Computed values

Crystal & Space group & System & Theory & Remark & Result & experiment \\
\hline
USeBr & P$\bar{1}$, #2 & - & r²SCAN+rVV10 & - & electron mass (at 11° from [1−10]) 1.2 m_e; electron mass (at 16° from [111]) 2.0 m_e; electron mass (at 27° from [11−1]) 2.7 m_e & - \\
P4/mmm titanium aluminide (101) on top of P2$_{1}$/c lanthanum disilicate (100) & - & - & r²SCAN+rVV10 & this method failed a lab check: work of separation & work of separation 0.71 J/m² & - \\
B1 LaN & - & - & PBE & - & lattice constant a 5.310 Å & a = 5.3 Å (NaCl type) \\
Ti6C2ON3 & C2/m & - & r2SCAN & - & elastic constant (C44) 200 GPa; elastic constant (C55) 194 GPa; elastic constant (C66) 191 GPa; elastic constant (C15) 1.1 GPa; elastic constant (C25) 12.4 GPa; elastic constant (C35) 7.8 GPa & - \\
KBe2(BO3)F2 & R-3c & - & r2SCAN & - & bulk modulus 54 GPa & bulk modulus = 31 GPa (synchrotron powder XRD to 10.2 GPa) \\
NpTlBr$_{6}$ & R$\bar{3}$, #148 & - & r²SCAN+rVV10 & - & energy above hull 60 meV/atom; cohesive energy 3.24 eV/atom; density 5.37 g/cm³; formation energy with spin-orbit coupling -1.192 eV/atom & - \\
PdSb$_{2}$ & Pnnm, #58 & +1.2% strain applied along the [010] axis & PET-OMAD-S (machine-learned potential) & - & lowest optical phonon at the zone centre (negative if imaginary) 66.22 cm⁻¹ & - \\
SnSiSe$_{3}$ & P2$_{1}$/c, #14 & Sb$_{\mathrm{Sn}}$ defect & r²SCAN+rVV10 with HSE06 band edges & further charges may be stable & emission width at 300 K (hole capture at charge -1) 0.49 eV & - \\
SnAgLa$_{3}$Se$_{7}$ & P6$_{3}$, #173 & - & r²SCAN+rVV10 & - & gap slope with pressure -37.5 meV/GPa; calculated gap slope with log volume 2.08 eV; calculated least direct gap slope with log volume 0.78 eV; hydrostatic bulk modulus 55.6 GPa & - \\
MgCd5S2Te4 & P3m1 & at 6 GPa & MS-B86bl & - & volume 28 Å³ per atom & - \\
Al$_{2}$BiSbO$_{8}$ & Cmmm, #65 & T/K = 600 & r2SCAN & - & frequency below which heat is carried in 100 nm grains (50%) 125 cm-1; frequency below which heat is carried in 100 nm grains (90%) 335 cm-1 & - \\
InScBa$_{2}$S$_{5}$ & Cmc2$_{1}$, #36 & - & r²SCAN+rVV10 & - & calculated non-polar reference's band gap 0.59 eV & - \\
In$_{4}$Au$_{3}$AgSr$_{2}$ & P$\bar{4}$m2, #115 & - & r2SCAN & - & unscreened plasma energy of free electrons 5.04 eV; least unscreened plasma energy over polarisations 3.66 eV; lowest plasmon 9.70 eV; plasmonic quality −ε1/ε2 at 633 nm 0.86; sunlight absorbed by an opaque piece 31 %; daylight through a 10 nm film 33 % & - \\
Cu$_{3}$Pt$_{2}$ & R$\bar{3}$m, #166 & +2.4% (0001) biaxial strain, out-of-plane dimension fixed & SevenNet-l3i5 (machine-learned potential) & - & lowest optical phonon at the zone centre (negative if imaginary) 47.03 cm⁻¹ & - \\
C$_{14}$H$_{10}$N$_{2}$O$_{6}$V & P$\bar{1}$, #2 & - & r²SCAN+rVV10 & - & electron mass (at 10° from [1−10]) 5.2 m_e; electron mass (at 22° from [11−1]) 7.9 m_e; electron mass (at 5° from [111]) 48 m_e & - \\
Sn$_{2}$Au$_{2}$Mg$_{2}$La & R$\bar{3}$m, #166 & - & r2SCAN & - & nearest neighbours (Mg–Au) 2.77 Å; nearest neighbours (Au–Sn) 2.81 Å; nearest neighbours (La–Sn) 3.28 Å & - \\
C$_{7}$H$_{5}$LaO$_{7}$S & P$\bar{1}$, #2 & (1$\bar{1}$0) surface, 2 H (out of 3 H) termination above H (out of 3 H) and CHO$_{2}$ & r²SCAN+rVV10 & - & surface energy 0.3 J/m² & - \\
Ac$_{2}$LiRbO$_{4}$ & Cmcm, #63 & - & HSE06 & - & calculated band gap 4.3 eV & - \\
VPaPbO$_{5}$ & C2/c, #15 & - & HSE06 & - & calculated band gap 2.0 eV & - \\
La8Co2Ru & C2/m & - & r2SCAN & - & mean Bader charge (La) 0.65 e; mean Bader charge (Co) -1.68 e; mean Bader charge (Ru) -1.85 e & - \\
TaLuBa$_{2}$O$_{6}$ & Fm$\bar{3}$m, #225 & - & MACE-MPA-0+D3(BJ) (machine-learned potential) & without LO-TO splitting & highest zone-center phonon 809 cm⁻¹ & - \\
I$\bar{4}$2d zinc silicon arsenide (100)/I4$_{1}$/amd BaCu$_{2}$O$_{2}$(001) & - & - & r²SCAN+rVV10 with HSE06 band edges & - & valence offset (film less substrate) 0.80 eV; conduction offset (film less substrate) -0.09 eV & - \\
alpha-Al$_{2}$O$_{3}$ & R$\bar{3}$c, #167 & nearest-neighbor Ca$_{\mathrm{Al}}$–Ca$_{\mathrm{Al}}$ pair & r2SCAN & the host may rearrange around Ca_Al–Ca_Al(+2) & binding energy (positive if they attract) (Ca_Al(+1) + Ca_Al(+1) → Ca_Al–Ca_Al(+2)) 0.11 eV & - \\
Zn8TeSe2S5 & P-4 & - & r2SCAN & - & volume 21 Å³ per atom & - \\
SrGe$_{2}$O$_{5}$ & P$\bar{1}$, #2 & - & PBE0 & - & calculated least direct gap 5.13 eV; density 5.41 g/cm³; energy above competing phases 24 meV/atom & - \\
Si$_{4}$GeC$_{3}$ & P$\bar{4}$3m, #215 & - & rMS-RPBEl & - & volume 13 Å³ per atom & - \\
MgPt3(SO4)6 & R3 & - & r2SCAN & - & electrons per atom (filled shells, Pt 5d) 7.9; band centre from the valence band top (filled shells, Pt 5d) -3.73 eV; electrons per atom (filled shells, S 3p) 1.2; band centre from the valence band top (filled shells, S 3p) -7.99 eV; electrons per atom (filled shells, O 2p) 4.8; band centre from the valence band top (filled shells, O 2p) -4.89 eV & - \\
VSc$_{2}$Tl$_{3}$S$_{6}$ & C2/m, #12 & - & r2SCAN & - & sizes of spin moments (with spin-orbit coupling, V) 1.77 μB; net spin moment (with spin-orbit coupling) 2.00 μB per formula unit & - \\
CeThIr2P2 & P-3m1 & - & r2SCAN & - & resistivity times mean free path along worst axis 39.6 ×10⁻¹⁶ Ω m² & - \\
Mg2Ni2RuZn5 & P4/mbm & - & r2SCAN & - & volume 14 Å³ per atom & - \\
RbBrF$_{6}$ & R$\bar{3}$m, #166 & - & HSE06 & - & volume 18 Å³ per atom & - \\
Mo13Mn3 & Amm2 & - & r²SCAN with spin–orbit coupling & - & magnetic anisotropy constant 0.70 MJ/m³; magnetic anisotropy energy 0.36 meV per magnetic atom; spin magnetisation 0.09 T & - \\